Calculated properties

[r2SCAN+U] Cs3Pu2Cl8 (P-1): energy above hull = 22 meV/atom, density = 3.86 g/cm³
[r2SCAN+rVV10] monoclinic SrPb2O2Br2 (#12): layer thickness between outermost nuclei = 4.31 Å, layer spacing in the crystal = 6.66 Å, shortest contact between layers = 3.71 Å
[r2SCAN + spin-orbit coupling] triclinic C8H10Cd2N4O10S (#2): valence spin splitting = 0.00 meV, valence spin splitting coefficient α = 0.00 eV Å, conduction spin splitting = 0.00 meV, conduction spin splitting coefficient α = 0.00 eV Å
[DFT (r2SCAN)] cubic Mg2Ni6B (#225) (remark: metallic, and in good metals electrons carry most of the heat): bulk over shear modulus = 2.57, longitudinal sound speed = 6.10 km/s, transverse sound speed = 3.09 km/s, mean sound speed = 3.46 km/s, Debye temperature = 461 K, minimum lattice thermal conductivity = 1.4 W/(m K)
[r2SCAN+rVV10] orthorhombic Cs3Ge2Br3Cl4 (#44): mean Bader charge (Cs) = 0.87 e, mean Bader charge (Ge) = 1.08 e, mean Bader charge (Br) = -0.64 e, mean Bader charge (Cl) = -0.72 e
[DFT (r2SCAN)] orthorhombic Sr4Pd5ZnP6 (#71): absorption of a small sphere in water (400 to 700 nm) = 16 μm²/μm³, absorption of a small sphere in water (700 to 1350 nm) = 8.6 μm²/μm³
[DFT (r2SCAN)] orthorhombic NaEuAsS4 (#40): rms displacement at 298 K (Na, a) = 0.334 Å, rms displacement at 298 K (Na, b) = 0.165 Å, rms displacement at 298 K (Na, c) = 0.122 Å, rms displacement at 298 K (Eu, a) = 0.113 Å, rms displacement at 298 K (Eu, b) = 0.122 Å, rms displacement at 298 K (Eu, c) = 0.142 Å
[DFT (PBEsol)] orthorhombic Cu2HgSiO4 (#31): formation energy = -1.19 eV/atom
[DFT (PBEsol)] Heusler TaCo2Al: bulk modulus = 219 GPa
[DFT (PBEsol)] rhombohedral Eu2PBr (#166), -1% uniaxial strain along [11-20] (remark: doubtful: the average over energy may be far from the value at the Fermi level itself, and can even change the other way): density of states within about 0.2 eV of the Fermi level = 2.489 states/eV per atom
[DFT (r2SCAN)] La6RuZn2 (Amm2): plasma frequency = 1.97 eV, rms Fermi velocity = 2.02 ×10⁵ m/s, resistivity times mean free path = 28.1 ×10⁻¹⁶ Ω m², lowest plasma frequency = 1.39 eV, highest plasma frequency = 2.57 eV, resistivity times mean free path along best axis = 17.7 ×10⁻¹⁶ Ω m²
[r2SCAN+rVV10] hexagonal La3TiSb5 (#193), neutral vacant Ti site (Va(Ti)), Ti-rich: unrelaxed formation energy = 2.75 eV, change of net moment = 0.0 μB
[DFT (r2SCAN)] tetragonal Mg5Ag3 (#140): mean Bader charge (Mg) = 1.46 e, mean Bader charge (Ag) = -2.43 e
[optB88-vdW] B33 ZrNi (#63): volume = 16.7 Å³/atom; vs measured: volume 16.65 Å³/atom (diffraction)
[DFT (r2SCAN)] cubic Lu2HgS4 (#227): density = 6.63 g/cm³, energy above competing phases = -5 meV/atom, cohesive energy = 4.73 eV/atom
[DFT (r2SCAN)] hexagonal HfFeSn (#189): states at the Fermi level = 0.36 per eV per atom